{"compound": "NiCuAl", "space_group": "P3m1", "method": "DFT (PBEsol)", "lowest optical phonon frequency at Γ (imaginary shown as negative) [cm^-1]": 110.5, "mean coefficient of linear thermal expansion at T = 300 K [×10⁻⁶ K⁻¹]": 14.62, "linear thermal expansivity normal to the c-axis at 300 K [×10⁻⁶ K⁻¹]": 18.05, "linear thermal expansion coefficient parallel to the c axis at 300 K [×10⁻⁶ K⁻¹]": 7.757, "Grüneisen γ(300 K)": 2.061, "C_P(T = 300 K) [J/(mol K)]": 71.22}
{"compound": "ScZrN2", "space_group": "R-3m", "method": "r2SCAN, quasi-harmonic to first order, at constant pressure, with the electrons' part, if any", "r2SCAN isobaric heat capacity at 300 K [J/(mol K)]": 78.8}
{"compound": "SrZn2Sb2", "space_group": "P-3m1", "system": "element: Sr", "method": "a learned potential, harmonic, on a structure that the potential relaxed and DFT didn't", "edge ratio ν_high/ν_low of the lowest-lying vibrational band gap predicted by an ML potential (1 for a gapless spectrum)": 1, "zero-point energy from a machine-learned potential [meV atom⁻¹]": 21.7, "S_vib (298 K, MLIP) [J/(mol K)]": 210.0, "strontium phonon band centre from a machine-learned interatomic potential [cm^-1]": 107, "rms displacement of Sr along one axis at 298 K from a machine-learned potential [Å]": 0.110}
{"compound": "rock-salt RbI", "space_group": "Fm-3m", "measured": "linear thermal expansion coefficient 43 10⁻⁶/K (NaCl type), Grüneisen parameter 1.5 (expansion), heat capacity 12.5 cal/(mol K) (298 K), standard entropy 28.21 cal/(mol K) (298 K)", "method": "DFT (PBEsol)", "mean coefficient of linear thermal expansion at T = 300 K [×10⁻⁶ K⁻¹]": 41.54, "Grüneisen γ(300 K)": 1.622, "C_P(T = 300 K) [J/(mol K)]": 52.54, "absolute entropy at 298.15 K [J/(mol K)]": 118.24}
{"compound": "GaBAs2", "space_group": "I-42d", "method": "PET-OMAD, harmonic (on a structure that the potential relaxed and DFT didn't)", "edge ratio ν_high/ν_low of the lowest-lying vibrational band gap predicted by an ML potential (1 for a gapless spectrum)": 1.95, "zero-point energy from a machine-learned potential [meV atom⁻¹]": 53.3, "S_vib (298 K, MLIP) [J/(mol K)]": 98.8, "lattice specific heat C_v at 298 K (harmonic phonons, ML potential) [J/(mol K)]": 82.8}
{"compound": "BaPbTeO6", "space_group": "P312", "method": "PBEsol, harmonic", "vibrational entropy at 298 K (PBEsol) [J/(mol K)]": 214.2, "lowest phonon frequency at cell-doubling q-points (PBEsol, negative if imaginary) [cm^-1]": 30, "GGA-PBEsol frequency of the top Gamma-point phonon excluding the LO shift [cm^-1]": 645, "centroid of the PBEsol phonon density of states [cm^-1]": 324, "PBEsol zero-point energy [meV atom⁻¹]": 60.2, "PBEsol first phonon gap edge ratio (upper/lower, 1 if gapless)": 1.12}
{"compound": "CaCd3Ge4P8", "space_group": "P-4", "method": "r2SCAN, quasi-harmonic to first order, at constant pressure, with the electrons' part, if any", "r2SCAN isobaric heat capacity at 300 K [J/(mol K)]": 358}
{"compound": "HfCu2In", "space_group": "Fm-3m", "method": "DFT (PBEsol)", "lowest optical phonon frequency at Γ (imaginary shown as negative) [cm^-1]": 141.3, "mean coefficient of linear thermal expansion at T = 300 K [×10⁻⁶ K⁻¹]": 12.02, "Grüneisen γ(300 K)": 1.947, "C_P(T = 300 K) [J/(mol K)]": 99.20, "absolute entropy at 298.15 K [J/(mol K)]": 155.44}
{"compound": "La2SmNb3O12", "space_group": "I41/amd", "method": "a learned potential, quasi-harmonic to first order, at constant pressure, on a structure that the potential relaxed and DFT didn't", "heat capacity at constant pressure at 300 K by a learned potential [J/(mol K)]": 351}
{"compound": "antifluorite K2Se", "method": "DFT (PBEsol)", "lowest optical phonon frequency at Γ (imaginary shown as negative) [cm^-1]": 120.8, "mean coefficient of linear thermal expansion at T = 300 K [×10⁻⁶ K⁻¹]": 27.70, "Grüneisen γ(300 K)": 1.323, "C_P(T = 300 K) [J/(mol K)]": 75.63, "absolute entropy at 298.15 K [J/(mol K)]": 133.14}
{"compound": "Ba2CuScO4", "space_group": "P4/mmm", "method": "PBEsol, harmonic, at constant volume", "isochoric heat capacity at T = 298 K from harmonic lattice dynamics (DFT-PBEsol) [J/(mol K)]": 169.6}
{"compound": "Mg3ZnTe4", "space_group": "P-43m", "method": "PET-OMAD-S (machine-learned potential)", "mean coefficient of linear thermal expansion at T = 300 K [×10⁻⁶ K⁻¹]": 5.327, "Grüneisen γ(300 K)": 0.490, "C_P(T = 300 K) [J/(mol K)]": 189.52, "absolute entropy at 298.15 K [J/(mol K)]": 318.16}
{"compound": "NaLiSe", "space_group": "F-43m", "method": "PET-OMAD-S (machine-learned potential)", "mean coefficient of linear thermal expansion at T = 300 K [×10⁻⁶ K⁻¹]": 23.31, "Grüneisen γ(300 K)": 1.135, "C_P(T = 300 K) [J/(mol K)]": 71.58, "absolute entropy at 298.15 K [J/(mol K)]": 100.17}
{"compound": "Co2IBr5", "space_group": "P41212", "method": "a learned potential, harmonic, on a structure that the potential relaxed and DFT didn't", "edge ratio ν_high/ν_low of the lowest-lying vibrational band gap predicted by an ML potential (1 for a gapless spectrum)": 1.06, "zero-point energy from a machine-learned potential [meV atom⁻¹]": 30.1, "S_vib (298 K, MLIP) [J/(mol K)]": 288.8}
{"compound": "Ag7Sn", "space_group": "P-6m2", "method": "r2SCAN, quasi-harmonic to first order, at constant pressure, with the electrons' part, if any", "r2SCAN isobaric heat capacity at 300 K [J/(mol K)]": 208.0}
{"compound": "perovskite HoScO3", "method": "r2SCAN, harmonic, at constant volume", "harmonic phonon specific heat C_ph at 298 K using the r2SCAN functional [J/(mol K)]": 98.0}
{"compound": "AlSiCN", "space_group": "P3m1", "method": "a learned potential, quasi-harmonic to first order, at constant pressure, on a structure that the potential relaxed and DFT didn't", "heat capacity at constant pressure at 300 K by a learned potential [J/(mol K)]": 56.8}
{"compound": "anti-K2NiF4-type K4OBr2", "system": "element: K", "method": "r2SCAN+rVV10, harmonic", "edge wavenumber ratio ν_high/ν_low for the first gap in the r2SCAN lattice vibration spectrum (1 in the absence of a gap)": 1.2, "zero-point vibrational energy (ZPVE) from the r2SCAN meta-GGA [meV atom⁻¹]": 22.9, "vibrational entropy S_vib at 298 K (r2SCAN) [J/(mol K)]": 310.1, "harmonic phonon specific heat C_ph at 298 K using the r2SCAN functional [J/(mol K)]": 167.3, "centroid of the K-projected phonon DOS calculated with r2SCAN [cm^-1]": 110, "RMS displacement of K along one axis at 298 K (r2SCAN) [Å]": 0.193}
{"compound": "Au2Bi", "space_group": "Fd-3m", "method": "DFT (PBEsol)", "lowest optical phonon frequency at Γ (imaginary shown as negative) [cm^-1]": 19.05, "mean coefficient of linear thermal expansion at T = 300 K [×10⁻⁶ K⁻¹]": 17.16, "Grüneisen γ(300 K)": 3.214, "C_P(T = 300 K) [J/(mol K)]": 78.06, "absolute entropy at 298.15 K [J/(mol K)]": 166.89}
{"compound": "NiRuAl2", "space_group": "Fm-3m", "method": "DFT (PBE)", "mean coefficient of linear thermal expansion at T = 300 K [×10⁻⁶ K⁻¹]": 9.885, "Grüneisen γ(300 K)": 1.844, "C_P(T = 300 K) [J/(mol K)]": 91.36, "absolute entropy at 298.15 K [J/(mol K)]": 100.68}
{"compound": "ordered Na0.5Li0.5AlSe2", "space_group": "I-4", "method": "a learned potential, harmonic, at constant volume, on a structure that the potential relaxed and DFT didn't", "lattice specific heat C_v at 298 K (harmonic phonons, ML potential) [J/(mol K)]": 90.0}
{"compound": "zincblende BAs", "measured": "linear thermal expansion coefficient 3.6 10⁻⁶/K (zinc blende, 300 K, single-crystal XRD plus neutron powder diffraction), Grüneisen parameter 0.82 (cubic), heat capacity 32.382 J/(mol K) (298.15 K), standard entropy 31.5 J/(mol K) (298 K)", "method": "PET-OMAD-S (machine-learned potential)", "mean coefficient of linear thermal expansion at T = 300 K [×10⁻⁶ K⁻¹]": 3.842, "Grüneisen γ(300 K)": 0.730, "C_P(T = 300 K) [J/(mol K)]": 34.82, "absolute entropy at 298.15 K [J/(mol K)]": 33.16}
{"compound": "RbMn2AlO6", "space_group": "P-31m", "method": "harmonic phonons (r2SCAN+rVV10, with PBE+U's Born charges)", "edge wavenumber ratio ν_high/ν_low for the first gap in the r2SCAN lattice vibration spectrum (1 in the absence of a gap)": 1.02, "zero-point vibrational energy (ZPVE) from the r2SCAN meta-GGA [meV atom⁻¹]": 78.2, "vibrational entropy S_vib at 298 K (r2SCAN) [J/(mol K)]": 166, "harmonic phonon specific heat C_ph at 298 K using the r2SCAN functional [J/(mol K)]": 174}
{"compound": "Li4ZnP2", "space_group": "R3m", "method": "PBEsol, quasi-harmonic to first order, at constant pressure, with the electrons' part, if any", "molar heat capacity C_p at 300 K using the PBEsol functional [J/(mol K)]": 154.0}